When a Ni(Bi) center in tetragonal zircon bismuth vanadium tetraoxide (1 in every 8 substituted) is calculated with hybrid DFT (HSE06) (remark: doubtful), the calculated largest energy gap near the Fermi level is 1.508 eV.

We ran SCAN+rVV10 on a N(O) center in KScO₂ (P6₃/mmc) (1 in every 16 substituted) and found that its calculated largest energy gap near the Fermi level is 2.384 eV and its calculated occupied-unoccupied gap is 0.901 eV.

As measured, undoped BaZrO3 (cubic perovskite, Pm-3m) has a band gap of 4.8 eV (powder, UV-visible spectroscopy). When a K(Ba) center in BaZrO₃ (barium zirconium oxide) (Imma) (1 in every 8 substituted) is calculated with DFT (PBEsol), the calculated largest energy gap near the Fermi level is 3.301 eV and the calculated occupied-unoccupied gap is 0.000 eV.

We ran DFT (r2SCAN) on B substituting for Ni in Ni2SiO4 (Fd-3m) (1 in 8) and found that its calculated largest energy gap near the Fermi level is 1.070 eV and its calculated occupied-unoccupied gap is 0.000 eV.

When Li2TiN2 (P-3m1) is calculated with hybrid DFT (HSE06), the calculated largest energy gap near the Fermi level is 1.900 eV and the calculated occupied-unoccupied gap is 1.900 eV.

We ran TASK on a Fe(B) center in chalcopyrite CuBSe₂ (I4̄2d) (1 in every 10 substituted) and found that its calculated largest energy gap near the Fermi level is 1.238 eV and its calculated occupied-unoccupied gap is 0.259 eV.

We ran DFT (PBEsol) on a Sc(Ca) center (site 1 of 2) in Ca₂ZnTeO₆ (R3) (1 in every 6 substituted) and found that its calculated largest energy gap near the Fermi level is 1.553 eV and its calculated occupied-unoccupied gap is 0.000 eV.

When CuC₂N₃ (copper(I) dicyanamide) (Cmcm) is calculated with PBE0, the calculated largest energy gap near the Fermi level is 4.119 eV and the calculated occupied-unoccupied gap is 4.119 eV.